Within r²SCAN+SOC, Hf3Zr3FeSn2 (P-62m) is found to have a magnetic anisotropy constant of 0.51 MJ/m³ and a magnetic anisotropy energy of 0.61 meV per magnetic atom.
BaC$_4$O$_4$ (I4/mcm, no. 140) was studied in HSEsol, where its net moment equals 0.0 μB per atom.
Within DFT-r2SCAN, Hg$_3$ZrSe$_2$Cl$_6$ (P2$_1$/c, no. 14) is found to have a r2SCAN gap without the coupling of 3.09 eV.
Mn$_4$Fe$_8$NiPt (C2, no. 5) was studied in MACE-MPA-0 (machine-learned potential), where its shear modulus (Hill average) equals 75.07 GPa, its Young's modulus (Hill average) equals 185.7 GPa, its Poisson's ratio (Hill average) equals 0.237, its longitudinal speed of sound in a polycrystal equals 4.831 km/s, its transverse speed of sound in a polycrystal equals 2.836 km/s and its elastic Debye temperature equals 412.4 K.
Within DFT-r2SCAN, Pt7Pd2 (P-31m) is found to have a density of states within about 0.2 eV of the Fermi level of 1.775 states/eV per atom.
Within DFT-r2SCAN, Ba3SiO (P63/m) is found to have an electronic permittivity of 12.00, a lowest optical vibration at Γ of 54 cm⁻¹, a highest vibration at Γ, with the longitudinal shift of 368 cm⁻¹ and a mean frequency of the polar vibrations of 108 cm⁻¹.
Within r²SCAN+rVV10, C16H16N4O6S2 (P-1) is found to have an electron density of states mass of 6.5 m_e, an effective density of conduction states at 300 K of 4.1e+20 per cm³, a distance to the next conduction band of 0.99 eV, a hole mass of 2.8 m_e, a hole density of states mass of 3.9 m_e and an effective density of valence states at 300 K of 1.9e+20 per cm³.
Cs4PbO3 (P21) was studied in r²SCAN+rVV10, where its distance to the next valence band equals 0.00 eV.
hexagonal Li$_3$P (10$\bar{1}$1) with a tetragonal Rb$_2$HgO$_2$ (001) overlayer, fit 3 was studied in r²SCAN+rVV10 with HSE06 band edges, where its valence offset (film less substrate) equals -2.90 eV and its conduction offset (film less substrate) equals -0.788 eV.
Within r²SCAN shifted to the HSE06 gap, Li$_5$SbS (P4/mmm, no. 123) is found to have a calculated onset above band gap of 1.45 eV, an onset of direct absorption at 10 per μm of 3.34 eV, a direct absorption at 589 nm of 0.13 per μm and an efficiency of an ideal solar cell 0.5 μm thick by direct absorption of 5.1 %.
KNi$_2$Se$_2$ (I4/mmm, no. 139) (external pressure of 4 GPa) was studied in mBEEF, where its calculated band gap equals 0.0 eV. As measured, KNi2Se2 (I4/mmm) at ambient pressure has a band gap of 0 eV (a metal, no gap).
AgGa$_6$Al$_2$ (P$\bar{6}$m2, no. 187) was studied in DFT-r2SCAN, where its field gradient Vzz (Ag) equals 3.81 ×10²¹ V/m², its field gradient's asymmetry (Ag) equals 0.00, its field gradient Vzz (Al) equals 0.70 ×10²¹ V/m², its field gradient's asymmetry (Al) equals 0.00, its quadrupole coupling size (Al) equals 2.47 MHz and its highest NQR line (Al) equals 0.740 MHz.
BaS (P6$_3$/mmc, no. 194) was studied in PET-OMAD-S (machine-learned potential), where its bulk modulus equals 42 GPa. In the lab, BaS (Fm-3m) shows a bulk modulus of 55.6 GPa.
Within r²SCAN+U, PbVF$_5$ (I4/m, no. 87) is found to have an electron mass (along c) of 3.4 m_e.
Within DFT-r2SCAN, Pd$_2$VTe$_4$ (C2/m, no. 12) is found to have a largest spin moment within a sphere of 2.04 μB.
Within DFT-r2SCAN, ScTi$_5$In$_6$ (Immm, no. 71) is found to have a mean Bader charge (Sc) of 1.29 e, a mean Bader charge (Ti) of 0.86 e and a mean Bader charge (In) of -0.93 e.
Within DFT-r2SCAN, La2FeZnC (P4/mmm) is found to have a bulk modulus of 76 GPa.
Within DFT-r2SCAN, Zr$_5$AuSb$_3$ (P6$_3$/mcm, no. 193) is found to have a colour CIELAB (L*) of 75, a colour CIELAB (a*) of 0.00, a colour CIELAB (b*) of 7 and a colour CIELAB (C*) of 7.
Within DFT-HSE06, ordered GeSe$_{0.25}$S$_{0.75}$ (Pm, no. 6) is found to have a calculated band gap of 1.1 eV.
BaHf5Sn3 (P4/mmm) was studied in DFT-r2SCAN (remark: the magnetic order is undecided), where its net moment equals 0.1 μB per atom.
Within DFT-r2SCAN, Sc$_2$PdPt$_2$Zn (Ibam, no. 72) is found to have an interband ε2 (3 eV) of 14 and an interband ε2 (5 eV) of 8.2.
an In$_{0.6875}$Ga$_{0.3125}$As$_{0.375}$P$_{0.625}$/In$_{0.6875}$Ga$_{0.3125}$As$_{0.25}$P$_{0.75}$ heterostructure, coherently strained to (001)-oriented InP was studied in HSE06+SOC, where its electron barrier from the first layer into the second equals 0.065 eV, its hole barrier from the first layer into the second equals 0.030 eV, its calculated first layer's gap equals 1.037 eV and its calculated second layer's gap equals 1.131 eV.
Ti$_6$RuTeSe (P$\bar{6}$2c, no. 190) was studied in DFT-r2SCAN, where its density of states within about 0.4 eV of the Fermi level equals 0.865 states/eV per atom and its energy relative to the P-6 order equals 18.65 meV/atom.
Within r²SCAN+rVV10, the (10$\bar{1}$0) surface plane of Tb$_6$FeBi$_2$ (P$\bar{6}$2m, no. 189) (outermost layer Tb, subsurface Bi and Tb) is found to have a surface energy of 1.0 J/m².
Within r²SCAN+U+rVV10, Fr$_2$LiMoBr$_6$ (Fm$\bar{3}$m, no. 225) is found to have an energy above hull of 4 meV/atom, a density of 5.43 g/cm³ and a formation energy with spin-orbit coupling of -1.549 eV/atom.
Within HSE06+SOC, electrons in In$_2$Se$_2$S (I4$_1$md, no. 109) is found to have a Seebeck coefficient at 300 K (doping 1e+18 per cm³) of -314 μV/K, a Seebeck coefficient at 300 K (doping 1e+19 per cm³) of -136 μV/K and a Seebeck coefficient at 300 K (doping 1e+20 per cm³) of -37 μV/K.
Within DFT-r2SCAN, TaNbVSi6 (P2) is found to have an electron-phonon coupling constant λ of 0.367 and an electrons' mean free path at 300 K of 6.701 nm.
Within DFT-r2SCAN, KCa(CO$_3$)$_2$ (C2/c, no. 15) is found to have a resistivity times mean free path along worst axis of 253 ×10⁻¹⁶ Ω m² and a spin polarisation of current of -100 %.
MgBi$_2$ (C2/m, no. 12) was studied in r²SCAN+rVV10, where its interband ε2 (0.5 eV) equals 42, its interband ε2 (0.75 eV) equals 41, its interband ε2 (1 eV) equals 42, its interband ε2 (1.25 eV) equals 32, its interband ε2 (1.5 eV) equals 28 and its interband ε2 (2 eV) equals 27.
Electrons in AgCdAlTe3 (Cm) was studied in r²SCAN+SOC (remark: The undoped crystal's own electrons and holes change the coefficient by 10 μV/K or more up to 10¹⁸ per cm³ at 900 K, and the second set's often at heavier doping and lower temperature too. Those values hang on the gap, and on giving electrons and holes the same relaxation time. r2SCAN usually makes a gap too narrow. HSE06 gives these bands a gap of 1.22 eV), where its highest power factor over relaxation time (300 K) equals 9.3 ×10¹⁰ W/(m K² s), its highest power factor over relaxation time (600 K) equals 25 ×10¹⁰ W/(m K² s) and its highest power factor over relaxation time (900 K) equals 39 ×10¹⁰ W/(m K² s).
Ta$_4$AlC$_3$ (P6$_3$/mmc, no. 194) was studied in DFT-r2SCAN, where its highest phonon frequency equals 690 cm-1, its mean phonon frequency equals 343 cm-1, its Debye temperature of the mean phonon frequency equals 657 K, its widest phonon gap equals 207 cm-1, its zero point energy equals 63.7 meV/atom and its isochoric specific heat at 298 K equals 0.195 J/(g K).
orthorhombic SnS (100) with an orthorhombic HfGeTe$_4$ (010) overlayer was studied in r²SCAN+rVV10 with HSE06 band edges, where its valence offset (film less substrate) equals 0.13 eV.